First-principles data

* NiSi (C2/m, no. 12): PBEsol+DMFT electronic specific-heat coefficient γ 1.950 mJ/(mol K²) [measured: NiSi (Pnma): Sommerfeld coefficient = 1.73 mJ/(mol K²)]
* BaSr3Cu (Pm-3m): r²SCAN E_above_hull 56 meV per atom, cohesive energy (E_coh) 2.24 eV per atom, N(EF) 0.81 per eV per atom, unenhanced Sommerfeld coefficient γ 9.55 mJ/(mol K²), mass density 3.21 g/cm3
* BiGa2Al(BO3)4 (C2, no. 5): r²SCAN heat capacity Cv at 50 K 32 J/(mol K), heat capacity Cv at 100 K 106 J/(mol K), heat capacity Cv at 200 K 230 J/(mol K), heat capacity Cv at 298 K 308 J/(mol K), heat capacity Cv at 600 K 420 J/(mol K), heat capacity Cv at 1000 K 466 J/(mol K)
* VFePt2 (P4/mmm, no. 123): r²SCAN E_above_hull 59 meV per atom, cohesive energy (E_coh) 5.67 eV per atom, N(EF) 0.56 per eV per atom, unenhanced Sommerfeld coefficient γ 5.32 mJ/(mol K²), mass density 14.79 g/cm3, ΔHf (incl. SOC) -0.484 eV per atom